HfGeSe3 [Pnma] was studied in hybrid DFT (HSE06), where its calculated smallest direct gap equals 1.32 eV, its calculated band gap including spin-orbit coupling equals 1.27 eV and its calculated smallest same-k valence-to-conduction gap with SOC equals 1.29 eV. Ba2PuZrO6 [Fm-3m] was studied in hybrid DFT (HSE06), where its calculated smallest direct gap equals 3.74 eV. cubic Ag₃Sn₃Ge₂P₆ [I4̄3m] was studied in hybrid DFT (HSE06), where its calculated smallest direct gap equals 1.41 eV. Within hybrid DFT (HSE06), monoclinic K₂CePuO₄ [P2/m] is found to have a calculated smallest direct gap of 2.37 eV. rhombohedral Sr₂LaBiO₆ [R3̄] was studied in DFT (r2SCAN), where its calculated smallest direct gap equals 3.02 eV and its calculated band gap including spin-orbit coupling equals 2.84 eV. Within hybrid DFT (HSE06), triclinic LaBi₇Ti₆O₂₄ [P1] is found to have a calculated smallest direct gap of 4.13 eV, a mass density of 7.68 g/cc and an E_compound − E_competing phases of 1 meV per atom. monoclinic K₂LaNpTe₄ [P2/m] was studied in hybrid DFT (HSE06), where its calculated smallest direct gap equals 1.61 eV. Within hybrid DFT (HSE06), tetragonal GeVO₄ [I4₁/amd] is found to have a calculated smallest direct gap of 2.47 eV. Within hybrid DFT (HSE06), monoclinic Rb₂KNaI₄ [P2/m] is found to have a calculated smallest direct gap of 4.77 eV, a calculated band gap including spin-orbit coupling of 4.42 eV and a calculated smallest same-k valence-to-conduction gap with SOC of 4.42 eV. Within hybrid DFT (HSE06), Ir4Sb9As3 [R3] is found to have a calculated smallest direct gap of 0.64 eV. monoclinic Li₅Cu₂Fe₅O₁₂ [C2] was studied in hybrid DFT (HSE06), where its calculated smallest direct gap equals 2.84 eV. trigonal SrPdRuO₆ [P312] was studied in hybrid DFT (HSE06), where its calculated smallest direct gap equals 0.81 eV. Within hybrid DFT (HSE06), orthorhombic SrSc₂Te₄ [Pnma] is found to have a calculated smallest direct gap of 1.08 eV, a calculated band gap including spin-orbit coupling of 0.84 eV and a calculated smallest same-k valence-to-conduction gap with SOC of 0.84 eV. In experiments on LaGaO3 (Pnma), the band gap is 4.4 eV (orthorhombic perovskite). Within hybrid DFT (HSE06), orthorhombic perovskite lanthanum gallium oxide is found to have a calculated smallest direct gap of 5.59 eV. In the lab, Ga1.5Al0.5O3 (alloy, monoclinic beta, C2/m) shows a band gap of 5.15 eV (film, XPS energy loss onset). rhombohedral ordered Ga₁.₅Al₀.₅O₃ [R3̄] was studied in GW (G0W0@r2SCAN), where its calculated smallest direct gap equals 6.25 eV, its quasiparticle weight at the valence band maximum equals 0.80, its quasiparticle renormalization factor Z at the CBM equals 0.85, its calculated band gap including spin-orbit coupling equals 6.09 eV and its calculated smallest same-k valence-to-conduction gap with SOC equals 6.25 eV. In the lab, Cu2ZnGeS4 (Pmn21) shows a smallest direct gap of 2.38 eV (300 K, electrolyte electroreflectance). Within hybrid DFT (HSE06), wurtzstannite CZGS is found to have a calculated smallest direct gap of 1.82 eV. Within r2SCAN+rVV10, monoclinic Ba₂HgO₂At₂ [C2/m] is found to have a calculated smallest direct gap of 3.23 eV, a calculated band gap including spin-orbit coupling of 2.31 eV and a calculated smallest same-k valence-to-conduction gap with SOC of 2.49 eV. monoclinic B₂TeO₆ [P2₁/c] was studied in hybrid DFT (HSE06), where its calculated smallest direct gap equals 5.26 eV, its calculated band gap including spin-orbit coupling equals 5.24 eV and its calculated smallest same-k valence-to-conduction gap with SOC equals 5.26 eV. As measured, CuInS2 (I-42d) has a band gap of 1.53 eV (chalcopyrite, 300 K). Within hybrid DFT (HSE06), chalcopyrite CuInS2 [I-42d] is found to have a calculated smallest direct gap of 1.20 eV. monoclinic C₉H₁₃NO₄ [Cc] was studied in hybrid DFT (HSE06), where its calculated smallest direct gap equals 4.57 eV and its calculated band gap including spin-orbit coupling equals 4.32 eV. Within hybrid DFT (HSE06), orthorhombic CaAcPH₂ [Cmcm] is found to have a calculated smallest direct gap of 1.46 eV, a calculated band gap including spin-orbit coupling of 1.30 eV and a calculated smallest same-k valence-to-conduction gap with SOC of 1.46 eV. Ra2ZnPuO6 [Fm-3m] was studied in hybrid DFT (HSE06), where its calculated smallest direct gap equals 2.68 eV. Within hybrid DFT (HSE06), monoclinic KZnBr₃·2H₂O [P2₁/c] is found to have a calculated smallest direct gap of 5.14 eV, a calculated band gap including spin-orbit coupling of 4.99 eV and a calculated smallest same-k valence-to-conduction gap with SOC of 4.99 eV. monoclinic KSrB₅O₉ [P2₁/c] was studied in hybrid DFT (HSE06), where its calculated smallest direct gap equals 7.00 eV and its calculated band gap including spin-orbit coupling equals 6.94 eV. monoclinic AgScP₂O₇ [P2₁/c] was studied in hybrid DFT (HSE06), where its calculated smallest direct gap equals 5.30 eV and its calculated band gap including spin-orbit coupling equals 5.22 eV. tetragonal CsAuO [I4/mmm] was studied in hybrid DFT (HSE06), where its calculated smallest direct gap equals 2.47 eV, its calculated band gap including spin-orbit coupling equals 2.38 eV and its calculated smallest same-k valence-to-conduction gap with SOC equals 2.38 eV. Within hybrid DFT (HSE06), monoclinic C₁₅H₁₁I₂MnN₃ [C2/c] is found to have a calculated smallest direct gap of 2.75 eV and a calculated band gap including spin-orbit coupling of 2.71 eV. Within hybrid DFT (HSE06), tetragonal aluminium thiophosphate [P4̄2c] is found to have a calculated smallest direct gap of 4.21 eV, a mass density of 1.78 g/cc and an E_compound − E_competing phases of -36 meV per atom. tetragonal C₁₆H₈In₂O₁₀ [I4₁22] was studied in hybrid DFT (HSE06), where its calculated smallest direct gap equals 4.41 eV and its calculated band gap including spin-orbit coupling equals 4.41 eV. Within hybrid DFT (HSE06), Ca5Po4Se [Immm] is found to have a calculated smallest direct gap of 2.26 eV, a calculated band gap including spin-orbit coupling of 1.27 eV and a calculated smallest same-k valence-to-conduction gap with SOC of 1.58 eV. Within hybrid DFT (HSE06), monoclinic BaCrTeO₆ [C2] is found to have a calculated smallest direct gap of 2.89 eV. Within hybrid DFT (HSE06), monoclinic K₃NpO₄ [P2/c] is found to have a calculated smallest direct gap of 3.17 eV.